DFT results

When amorphous Se₄₇Sb₃₁Ge₂₂ is calculated with r2SCAN+rVV10 (remark: a learned potential made the glass; this method failed its lab check; its conductivities tend to be low), the Allen-Feldman thermal conductivity (600 K) is 0.162 W/(m K).
When CsNdS₂ (space group #166) is calculated with r2SCAN+rVV10 (remark: 4f levels left out), the energy above hull is 0.0 meV/atom and the density is 4.59 g/cm³.
We ran r2SCAN on ScGa3Al3N7 (space group Cm) (-4.5% uniaxial strain along [010], other dimensions held) and found that its calculated band gap is 3.2 eV.
We ran r2SCAN+rVV10 on Tl₅GaS₄ (space group #59) and found that its field gradient Vzz (Ga) is -2.63 ×10²¹ V/m², its field gradient's asymmetry (Ga) is 0.40, its quadrupole coupling size (Ga) is 10.9 MHz and its highest NQR line (Ga) is 5.57 MHz.
Experimentally, Mg (P63/mmc) has a volume of 23.24 Å³/atom (diffraction). We ran r2SCAN on magnesium (space group #166) and found that its volume is 23 Å³/atom.
When Na2BiNbO6 (space group R3) is calculated with r2SCAN, the volume is 14 Å³/atom.
We ran r2SCAN+rVV10 on PtTi₃S₈ (space group #166) and found that its field gradient Vzz (Ti) is -2.14 ×10²¹ V/m², its field gradient's asymmetry (Ti) is 0.28, its quadrupole coupling size (Ti) is 12.8 MHz and its highest NQR line (Ti) is 2.72 MHz.
We ran r2SCAN on V₆SnP (space group #200) and found that its states at the Fermi level per eV per atom of its element (V 3d) is 0.99, its states at the Fermi level per eV per atom of its element (Sn 5s) is 0.009, its states at the Fermi level per eV per atom of its element (Sn 5p) is 0.13 and its states at the Fermi level per eV per atom of its element (P 3p) is 0.056.